DFT results

Na15 Sn4 (space group I-43d, cubic) | r2SCAN | total DOS at the Fermi energy calculated with SOC: 0.50 per eV per atom
vacancy-ordered layered perovskite Cs$_3$Bi$_2$Br$_9$ | r2SCAN | formation energy per atom: -1.4 eV/atom
Ga1 Mg6 Zn1 (space group Fmmm, orthorhombic), point defect $\mathrm{Au_{Mg}}$ (next to 2 Ga, 8 Mg and 2 Zn), 1 out of 24 | SG4 (remark: doubtful: it includes the strain energy of another functional's geometry) | substitution energy: -0.9 eV
Au2 Ge1 Hg1 Se2 Te2 (space group C2, monoclinic) | HSE06 | calculated VBM–CBM gap: 1.6 eV
L12 Pd$_3$Sn, (111) plane strained biaxially by -0.75% | r2SCAN (remark: without LO-TO splitting) | highest-frequency Γ mode without LO–TO splitting: 207 cm⁻¹
ordered Mg$_{0.5}$Zn$_{0.5}$S (space group P3m1, trigonal), 2:2 superlattice | HSE06 | mass density: 2.995 g/cm³ | average nearest-neighbour interatomic distance: 2.382 Å | lattice parameter a: 3.922 Å | cell length c: 12.80 Å | mean Zn–neighbor distance (4 nearest neighbors): 2.376 Å | mean Mg–neighbor distance (4 nearest neighbors): 2.427 Å
Nb$_x$W$_{1-x}$B (x = 0.233) (space group Cmcm, orthorhombic), randomly substituted solid solution | r2SCAN | V/N: 11 A^3/atom
LuNi (space group Pm-3m) | r2SCAN | average energy of a set of vacancies: 1.43 eV
Ag1 Pd8 (space group I4/mmm, tetragonal) | r2SCAN | V/N: 15 A^3/atom
Li1 Np1 O4 (space group P2$_1$/c, monoclinic) | r2SCAN | total magnetic moment per atom: 0.0 Bohr magnetons per atom
LuOF (space group R-3m) | r2SCAN | calculated VBM–CBM gap: 5.7 eV
BiMoN2 (space group R-3m) | MACE-MPA-0 (machine-learned potential) (remark: doubtful: it relaxed to a cell whose proportions differ from the given one's by over 8%) | formation energy per atom: 0.4 eV/atom
Al2 Bi1 Se1 (space group R-3m, rhombohedral) | HSE06 | formation energy per atom: -0.1 eV/atom
Ca2 Co1 Cu1 N2 (space group Pmmm, orthorhombic), at 300 kelvin | r2SCAN | intragranular κ$_{lat}$ along the a axis (grain size 100 nm): 22 W/(m·K) | single-grain lattice thermal conductivity κ$_l$ (b axis, 100 nm grain): 15 W/(m·K) | c-axis lattice thermal conductivity of a single 100 nm grain: 3.9 W/(m·K)
Co1 Cr2 Mn1 (space group Pmmm, orthorhombic) | r2SCAN | magnetization: 0.96 T | spin polarization ratio at the Fermi level: 81 %
Cs1 Se3 Tb1 Zn1 (space group Cmcm, orthorhombic), point defect $\mathrm{Mg_{Tb}}$, at the chemical potential limit most favorable to the defect | r2SCAN+rVV10 with HSE06 band edges (remark: further charges may be stable) | defect formation energy E^f for a mid-gap Fermi level: -0.22 eV
Pt5 Rh4 Zn1 (space group P4/mmm, tetragonal) | r2SCAN | V$_{zz}$(Zn): -3.17 ×10²¹ V/m² | electric field gradient asymmetry η at the zinc nucleus: 0.00 | Zn quadrupolar coupling magnitude: 9.36 MHz | maximum zinc nuclear quadrupole resonance (NQR) frequency: 2.81 MHz
La2 Ni2 Zn15 (space group R-3m, rhombohedral) | r2SCAN | closest Zn–Zn contact distance: 2.48 Å | closest Ni–Ni contact distance: 2.66 Å | shortest La–Ni distance: 3.06 Å
O3 Pb1 Ra1 (space group Pm-3m, cubic) | HSE06 with spin-orbit coupling | E$_g$ (HSE06+SOC): 0.00 eV | signed inversion gap at the HSE06 level (positive if normal, negative if inverted): -0.60 eV
TlGdSe2 (space group R-3m), at 600 K | r2SCAN+rVV10 | frequency ω at which the normalized cumulative κ$_L$ of 100 nm grains reaches 50%: 53 cm⁻¹ | frequency ω at which the normalized cumulative κ$_L$ of 100 nm grains reaches 90%: 144 cm⁻¹
H1 I1 K2 Se1 (space group P2$_1$/m, monoclinic) | LDA | electron band mass: 0.30 m₀
Zn4Se3Te (space group Amm2), neutral Zn-on-Te antisite, 32-atom cell | LDA (remark: doubtful: the moment doesn't fit the electron count, so bands are partly filled on this k-mesh) | total magnetic moment per cell: 1.478 μB | maximum local spin moment: 0.431 μB
V2NiRh3 (space group Cmmm) | r2SCAN + SOC | MAE per unit volume: 0.13 MJ/m³ | magnetocrystalline anisotropy energy: 0.032 meV per magnetic atom | spin magnetization: 0.19 T
CaAgIn6 (space group Cmmm) | r2SCAN | average Bader volume per Ca atom: 14.7 Å³ | average Bader volume per Ag atom: 24.0 Å³ | average Bader volume per In atom: 27.2 Å³
CrB-type YGe, -3.6% uniaxial deformation along [100] | PBEsol | lowest optical phonon frequency at Γ (imaginary shown as negative): 110.4 cm⁻¹
Al5 Si1 Zr2 (space group Pbam, orthorhombic) | r2SCAN | free-carrier plasma frequency: 5.25 eV | rms electron group velocity at E$_F$: 5.85 ×10⁵ m/s | ρλ: 11.5 ×10⁻¹⁶ Ω m² | ω$_p$,min: 5.04 eV | largest intraband plasma frequency: 5.40 eV | resistivity scaling figure of merit ρλ for the best axis: 11.3 ×10⁻¹⁶ Ω m²
ordered Mg$_{0.75}$Zn$_{0.25}$Se (space group P-43m, cubic), conduction-band electrons | HSE06 + SOC | thermoelectric power at room temperature and a carrier density of 1e+18 cm⁻³: -283 μV/K | thermoelectric power at room temperature and a carrier density of 1e+19 cm⁻³: -113 μV/K | thermoelectric power at room temperature and a carrier density of 1e+20 cm⁻³: -29 μV/K
rhombohedral perovskite lanthanum chromite | LDA (remark: doubtful: it includes the strain energy of another functional's geometry) | formation energy per atom: -3.1 eV/atom [measured: LaCrO3 (Pnma): formation enthalpy -1536 kJ/mol, or -3.184 eV/atom (298.15 K, from solid-state cell emf measured at 875-1175 K)]
RbTlHfSe3 (space group P21/m) | G0W0@r2SCAN (with r2SCAN's spin-orbit coupling added) | minimum vertical band gap from one-shot GW with spin-orbit coupling: 2.06 eV | calculated direct QP gap minus fundamental QP gap (G_0W_0, SOC included): 0.00 eV
O12 Ti6 V1 (space group R-3, rhombohedral) | r2SCAN | V/N: 10 A^3/atom
Al1 Ga5 P6 (space group C222, orthorhombic) | LDA | calculated smallest valence-to-conduction band gap at the same k-point: 1.560 eV
Co1 Cu1 S2 (space group R-3m, rhombohedral) | r2SCAN + SOC | spin-orbit-induced spin splitting in the valence band: 0.00 meV | valence-band spin-splitting coefficient α: 0.00 eV Å | conduction-electron spin splitting: 0.00 meV | spin-splitting coefficient α$_{CB}$: 0.00 eV Å